First-principles data

With r2SCAN meta-GGA, we obtain for KPdF$_4$ (Cmcm) a computed lowest direct bandgap of 0.83 eV. Calculations on C$_7$H$_{16}$N$_2$O$_4$ (P2$_1$) with r2SCAN+rVV10 yield a nearest-neighbour H–N distance of 1.02 Å, a nearest-neighbour C–H distance of 1.09 Å and a nearest-neighbour C–O distance of 1.25 Å. With r2SCAN meta-GGA, we obtain for ZnP$_3$ (Pmmn) (at T = 600 K) (remark: metallic, and in good metals electrons carry most of the heat; the lattice part leaves out scattering by electrons, so may be too high) an intragrain lattice thermal conductivity along a for a grain size of 100 nm of 4.4 W/(m·K), a lattice thermal conductivity along the b axis within a single 100 nm grain of 4.0 W/(m·K) and a lattice thermal conductivity κ$_L$ of an individual 100 nm crystallite along the c axis of 3.2 W/(m·K). With r2SCAN meta-GGA, we obtain for Na$_{11}$Li$_5$Ba$_{14}$N$_6$ (F$\bar{4}$3m) a second-order elastic constant C$_{11}$ of 18.4 GPa, a second-order elastic constant C$_{12}$ of 5.0 GPa and a second-order elastic constant C$_{44}$ of 3.7 GPa. With r2SCAN+U, we obtain for manganese ferrite (Imma) a ρ$_{calc}$ of 4.99 g/cm^3 and an energy relative to competing phases of 30 meV atom⁻¹. Experiment gives MnFe2O4 (spinel, Fd-3m) a density of 5 g/cm³ (X-ray density). With r2SCAN meta-GGA, we obtain for Pt$_4$GeSi$_3$ (Pm) an ω$_p$ of 4.56 eV, a √⟨v_F²⟩ of 7.36 ×10⁵ m/s, a resistivity–mean free path product (ρλ) of 18.3 ×10⁻¹⁶ Ω m², a minimum plasma frequency of 4.15 eV, a maximum plasma frequency of 4.79 eV and a resistivity–mean free path product along the best axis of 16.3 ×10⁻¹⁶ Ω m². With r2SCAN meta-GGA, we obtain for AgGe2BO6 (C2/c) (remark: has imaginary modes; without LO-TO splitting) a highest optical phonon frequency at Γ of 1049 cm-1. With r2SCAN+SOC, we obtain for CaYCo$_4$P$_4$ (P4/mmm) a spin magnetization μ₀M of 0.26 T. With r2SCAN+rVV10, we obtain for C$_{10}$H$_{11}$NO$_8$Zn (P2$_1$) a distance to the convex hull of 133 meV atom⁻¹, a cohesive energy of 4.93 eV per atom and a ρ$_{calc}$ of 2.12 g/cm^3. With r2SCAN meta-GGA, we obtain for GaAl2P3 (Cc) a volume of 20.5 Å^3/atom. Calculations on Mo$_2$IrRh (P4/mmm) with DFT (PBEsol) yield an elastic stiffness constant C$_{13}$ of 213.2 GPa, an elastic stiffness constant C$_{33}$ of 544.5 GPa, an elastic stiffness constant C$_{44}$ of 224.6 GPa, a direction-averaged Drude plasma frequency of 7.381 eV, a bare in-plane plasma frequency ω$_p$,ab of 7.554 eV and an unscreened plasma frequency along c of 7.021 eV. Calculations on scandium oxide (Pbca) (+2.4% (100) biaxial strain) with DFT (PBEsol) yield a volume of 11.6 Å^3/atom. In experiments on unstrained Sc2O3 (Ia-3), the volume is 11.92 Å³/atom (diffraction). Calculations on ZrNi6Al6 (Immm) with r2SCAN meta-GGA yield a zirconium 4d occupation number per atom of 3.3, an occupied Zr 4d band center relative to the Fermi level of -2.47 eV, a nickel 3d occupation number per atom of 8.9, an occupied Ni 3d band center relative to the Fermi level of -2.28 eV, an aluminum 3p occupation number per atom of 2.3 and an occupied Al 3p band center relative to the Fermi level of -3.90 eV. Calculations on Ti3Ni4Sb4 (I-42m) with r2SCAN meta-GGA (remark: without LO-TO splitting) yield a highest optical phonon frequency at Γ of 282 cm-1. With r2SCAN+rVV10, we obtain for Rb$_2$PdSe$_2$ (Immm) (at T = 300 K) a median group velocity of heat-carrying phonons along the direction of lowest thermal conductivity of 1.3 km s⁻¹ and a median heat-carrier lifetime in the least thermally conductive direction of 8.5 ps. With r2SCAN+rVV10 with HSE06 band edges, we obtain for a Te-on-Hg antisite defect (Te$_{Hg}$) in HgCd$_3$Te$_4$ (P$\bar{4}$3m) a 0–0 transition energy for electron capture starting from charge state +1 of 0.76 eV, a relaxation energy E$_{rel}$ (electron capture, initial charge +1) of 0.46 eV, a mean phonon energy ħω for electron capture at q = +1 of 13 meV, a lower bound on the Huang–Rhys factor S for electron capture in charge state +1 of 34.6 and a classical barrier for electron capture by multiphonon emission at a center of charge +1 of 0.05 eV. With r2SCAN meta-GGA, we obtain for FeTi$_2$(PO$_4$)$_3$ (01$\bar{1}$2) (R$\bar{3}$c) (half a layer of O termination above half a layer of Fe, half a layer of O and 2 O) a directionally averaged tensile surface stress of 0.8 N/m. Calculations on Ti$_2$Nb (P2$_1$/m) with r2SCAN meta-GGA yield an ω$_p$ of 2.03 eV, a √⟨v_F²⟩ of 1.56 ×10⁵ m/s, a resistivity–mean free path product (ρλ) of 21.0 ×10⁻¹⁶ Ω m², a minimum plasma frequency of 1.83 eV, a maximum plasma frequency of 2.24 eV and a resistivity–mean free path product along the best axis of 17.5 ×10⁻¹⁶ Ω m². Calculations on chalcopyrite zinc silicon arsenide with r2SCAN meta-GGA yield a m$_n$* parallel to the (001) plane of 0.31 m₀ and a conduction-band effective mass along c of 0.50 m₀. With r2SCAN meta-GGA, we obtain for Ni$_2$In$_3$ (P$\bar{3}$m1) a lowest zone-center optical phonon frequency (negative if imaginary) of 112.2 cm-1, an ab-plane electron-phonon resistivity at 300 K of 6.321 uOhm cm, a 300 K lattice-scattering resistivity along c of 9.432 uOhm cm, an e-ph coupling constant of 0.158 and an electronic mean free path ℓ at 300 K of 22.06 nm. Calculations on orthorhombic perovskite scandium chromite (at T = 600 K) with r2SCAN+U yield an intragrain lattice thermal conductivity along a for a grain size of 100 nm of 3.2 W/(m·K), a lattice thermal conductivity along the b axis within a single 100 nm grain of 2.8 W/(m·K) and a lattice thermal conductivity κ$_L$ of an individual 100 nm crystallite along the c axis of 2.7 W/(m·K). With DFT (PBEsol), we obtain for a neutral H interstitial defect (H$_{i}$) in Mg$_3$AlB$_8$ (P6/mmm) (supercell of 48 atoms) a density of states within about 0.4 eV of the Fermi energy of 0.169 states/eV per atom. Calculations on Cl substituting for Se (Cl$_{Se}$) in InSbSe (Pm) (1b position, fractional coordinates 0.08, 0.5, 0.81) with r2SCAN+rVV10 with HSE06 band edges yield a zero-phonon transition energy for hole capture by the q = -1 defect of 0.78 eV, a relaxation energy for hole capture in charge state -1 of 0.48 eV, an average phonon energy ⟨ħω⟩ for hole trapping at a defect of charge -1 of 11 meV, a lower-bound Huang-Rhys factor for capture of a hole by the defect with charge -1 of 43.1 and a classical hole capture barrier from the configuration coordinate diagram (initial charge -1) of 0.04 eV. With r2SCAN meta-GGA, we obtain for KCu$_2$NbS$_4$ (Ama2) a distance to the convex hull of 0.0 meV atom⁻¹, a cohesive energy of 4.36 eV per atom and a ρ$_{calc}$ of 3.41 g/cm^3. With r2SCAN+rVV10, we obtain for cubic yttrium oxide (Ia$\bar{3}$) a bulk modulus of 152 GPa. When it is measured, the bulk modulus is 145 GPa. Calculations on CrSBr (C2/m) with TPSSh yield a magnetic moment of 1.00 Bohr magnetons per atom. In experiments on CrSBr (orthorhombic layered van der Waals, Pmmn), the saturation moment per atom is 0.9167 μB (single crystal, in a saturating field, magnetization). Calculations on a Mg interstitial defect (Mg$_{i}$) in polar orthorhombic zirconia with HSE06 hybrid DFT (remark: further charges may be stable) yield a transition level ε(+2/+1) measured from the VBM of 4.76 eV and a transition level ε(+2/+1) measured down from the CBM of 0.74 eV. Calculations on NiPd$_2$Pt$_7$Sb$_2$ (Cmmm) with r2SCAN meta-GGA yield a magnetic moment of 0.00 Bohr magnetons per atom. Calculations on NaTi$_2$SbO$_6$ (P4mm) with HSE06 hybrid DFT yield a computed bandgap energy of 3.16 eV. Calculations on CsKB2Br8 (P-3) with r2SCAN+rVV10 yield an average partial charge on cesium by Bader partitioning of 0.87 e, an average partial charge on potassium by Bader partitioning of 0.86 e, an average partial charge on boron by Bader partitioning of 1.52 e and an average partial charge on bromine by Bader partitioning of -0.60 e. With r2SCAN meta-GGA, we obtain for ZrS (P4/nmm) an imaginary part of the interband dielectric function at 3 eV of 6.6 and an imaginary part of the interband dielectric function at 5 eV of 5.0. With DFT (PBEsol), we obtain for Ti$_5$Si (R32) a density of states within about 0.2 eV of the Fermi energy of 0.934 states/eV per atom.